- galenobismutite (PbBi2S4): AM05 (remark: it relaxed far from the starting structure) cell parameter a 12.156 Å, length of lattice vector b 4.018 Å, unit-cell edge length c 14.707 Å; vs experiment: a = 11.802, b = 4.076, c = 14.569 Å (diffraction, on the paper's own axes)
- H2V2O5 [#12], +2.4% (001) biaxial strain: r²SCAN cell parameter a 12.27 Å, length of lattice vector b 2.946 Å, unit-cell edge length c 4.857 Å, D_calc 3.480 g/cc, average nearest-neighbour interatomic distance 1.392 Å, minimum first-shell coordination distance d_min of O 1.011 Å; vs experiment: H2V2O5 (C2/m): a = 12.208, b = 2.997, c = 4.84 Å (nanostructure, powder X-ray diffraction, on the paper's own axes)